DFT results

DFT-PBEsol predicts that WMo2 (P-3m1, no. 164) ((0001) biaxial strain, ε = +1%) has a lowest ω_opt(Γ) (< 0 if imaginary) of 172.0 1/cm.

DFT (LDA) gives AuCuAl2 (P2/m, no. 10) a lowest ω_opt(Γ) (< 0 if imaginary) of 102.4 1/cm.

PET-OMAD-S (machine-learned potential) predicts that zircon-type LuVO4 has a lowest ω_opt(Γ) (< 0 if imaginary) of 88.95 1/cm.

DFT-PBEsol gives Ca2PI (R-3m, no. 166) a lowest ω_opt(Γ) (< 0 if imaginary) of 70.63 1/cm, an orientation-averaged phonon thermal conductivity at 300 K of 2.490 W/(m·K), a basal-plane (⊥ c) lattice thermal conductivity at T = 300 K of 2.888 W/(m·K), a κL,c(300 K) of 1.692 W/(m·K) and an average lattice thermal conductivity of the isotopically pure crystal at 300 K of 2.499 W/(m·K).

PET-MAD-S 1.6 (machine-learned potential) gives Ti2NbMoN4 (Cmmm, no. 65) a lowest ω_opt(Γ) (< 0 if imaginary) of -252.0 1/cm.

DFT-r2SCAN predicts that TaNbMoC2 (R3m, no. 160) has a lowest ω_opt(Γ) (< 0 if imaginary) of 105.8 1/cm.

DFT-PBEsol predicts that HgZnS2 (P3m1, no. 156) has a lowest ω_opt(Γ) (< 0 if imaginary) of 37.04 1/cm.

DFT-PBE predicts that GeSiO3 (Amm2, no. 38) has a lowest ω_opt(Γ) (< 0 if imaginary) of -61.28 1/cm.

PBE+D3 gives AgSb (P-6m2, no. 187) a lowest ω_opt(Γ) (< 0 if imaginary) of 52.88 1/cm.

GFN1-xTB (tight binding) gives α-Ti ((0001) biaxial strain, ε = +0.8%) a lowest ω_opt(Γ) (< 0 if imaginary) of 153.7 1/cm.

DFT-PBEsol gives LiBSiO4 (I-4, no. 82) ((001) biaxial strain, ε = +0.8%) a lowest ω_opt(Γ) (< 0 if imaginary) of 257.1 1/cm, an orientation-averaged phonon thermal conductivity at 300 K of 22.42 W/(m·K), a basal-plane (⊥ c) lattice thermal conductivity at T = 300 K of 23.33 W/(m·K), a κL,c(300 K) of 20.61 W/(m·K) and an average lattice thermal conductivity of the isotopically pure crystal at 300 K of 22.84 W/(m·K).

DFT-PBEsol gives CaCu2 (I4/mmm, no. 139) a lowest ω_opt(Γ) (< 0 if imaginary) of 131.1 1/cm.

PET-MAD-S 1.6 (machine-learned potential) predicts that WNbCSi (P3m1) has a lowest ω_opt(Γ) (< 0 if imaginary) of 166.0 1/cm.

DFT-PBEsol predicts that HfSiC2 (P3m1) (at 4 GPa) has a lowest ω_opt(Γ) (< 0 if imaginary) of 160.0 1/cm, an orientation-averaged phonon thermal conductivity at 300 K of 38.95 W/(m·K), a basal-plane (⊥ c) lattice thermal conductivity at T = 300 K of 47.13 W/(m·K), a κL,c(300 K) of 22.58 W/(m·K) and an average lattice thermal conductivity of the isotopically pure crystal at 300 K of 39.94 W/(m·K).

SevenNet-0 (machine-learned potential) gives Mg2Ni3B (R-3m, no. 166) a lowest ω_opt(Γ) (< 0 if imaginary) of 42.60 1/cm.

DFT-PBEsol gives AuCu3-type LuPd3 a lowest ω_opt(Γ) (< 0 if imaginary) of 116.9 1/cm, a total EPC strength λ of 0.216 and a mean free path of electrons at 300 K of 17.33 nm.

AM05 gives TiTaNb2 (P4mm, no. 99) a lowest ω_opt(Γ) (< 0 if imaginary) of 96.62 1/cm.

DFT-r2SCAN gives NiCuAl2 (P4/mmm, no. 123) a lowest ω_opt(Γ) (< 0 if imaginary) of 156.9 1/cm, an e-ph resistivity at 300 K (I ∥ ab) of 5.473 μΩ-cm, a phonon-limited electrical resistivity ρc at 300 K of 6.062 μΩ-cm, a total EPC strength λ of 0.225 and a mean free path of electrons at 300 K of 23.52 nm.

MACE-MPA-0 (machine-learned potential) gives ScInN2 (P3m1) a lowest ω_opt(Γ) (< 0 if imaginary) of 113.2 1/cm.

PET-OMat-S (machine-learned potential) predicts that NaZnGe (P4/nmm, no. 129) has a lowest ω_opt(Γ) (< 0 if imaginary) of 76.28 1/cm.

PET-OMAD-S (machine-learned potential) gives RuCu2Al (Fm-3m, no. 225) a lowest ω_opt(Γ) (< 0 if imaginary) of 181.9 1/cm.

PET-OMat-S (machine-learned potential) predicts that HfTiC (R3m, no. 160) has a lowest ω_opt(Γ) (< 0 if imaginary) of 198.1 1/cm.

PET-OMat-S (machine-learned potential) gives NbRuGe2 (I-4m2, no. 119) a lowest ω_opt(Γ) (< 0 if imaginary) of -70.92 1/cm.

DFT-PBEsol predicts that cubic perovskite LiBaF3 (at 6 GPa) has a lowest ω_opt(Γ) (< 0 if imaginary) of 163.0 1/cm, an orientation-averaged phonon thermal conductivity at 300 K of 4.685 W/(m·K) and an average lattice thermal conductivity of the isotopically pure crystal at 300 K of 4.702 W/(m·K).

DFT-PBEsol predicts that zinc-blende ZnS (F-43m, no. 216) ((001) biaxial strain, ε = -1%) has a lowest ω_opt(Γ) (< 0 if imaginary) of 283.2 1/cm, an orientation-averaged phonon thermal conductivity at 300 K of 44.19 W/(m·K), a basal-plane (⊥ c) lattice thermal conductivity at T = 300 K of 43.57 W/(m·K), a κL,c(300 K) of 45.42 W/(m·K) and an average lattice thermal conductivity of the isotopically pure crystal at 300 K of 51.62 W/(m·K). When unstrained ZnS (F-43m) is measured, the thermal conductivity is 27 W/(m K) (300 K) and the thermal conductivity is 27 W/(m K) (m-ZnS grade). When unstrained ZnS (zincblende, F-43m) is measured, the thermal conductivity is 0.26 W/(cm K) (300 K).

DFT-PBEsol predicts that δ′-NbN (P63/mmc, no. 194) ((0001) biaxial strain, ε = +1%) has a lowest ω_opt(Γ) (< 0 if imaginary) of 165.7 1/cm, an e-ph resistivity at 300 K (I ∥ ab) of 16.18 μΩ-cm, a phonon-limited electrical resistivity ρc at 300 K of 13.02 μΩ-cm, a total EPC strength λ of 0.200 and a mean free path of electrons at 300 K of 14.49 nm. Measurements on unstrained NbN (fcc, Fm-3m) find a resistivity of 78 μΩ cm. Measurements on unstrained NbN (phase not stated) find a resistivity of 60 μΩ cm (300 K, prepared by powder nitridation) and an electron–phonon coupling constant of 0.95 (femtosecond pump-probe reflectivity).

PET-OMAD-S (machine-learned potential) gives MoWC (Pmn21, no. 31) a lowest ω_opt(Γ) (< 0 if imaginary) of 121.8 1/cm.

DFT-PBEsol predicts that LiSnP (P4/nmm, no. 129) has a lowest ω_opt(Γ) (< 0 if imaginary) of 24.69 1/cm.

DFT (LDA) predicts that B2NP (P-4m2, no. 115) has a lowest ω_opt(Γ) (< 0 if imaginary) of 409.6 1/cm.

DFT-r2SCAN predicts that Ti2PtAl (P4/mmm, no. 123) has a lowest ω_opt(Γ) (< 0 if imaginary) of 123.6 1/cm.

PET-MAD-S 1.6 (machine-learned potential) gives Pt2Si (I4/mmm) (+3% biaxial strain in the (001) plane, other dimensions held) a lowest ω_opt(Γ) (< 0 if imaginary) of 126.2 1/cm.

DFT-PBEsol predicts that BV2 (P-3m1, no. 164) has a lowest ω_opt(Γ) (< 0 if imaginary) of 244.1 1/cm.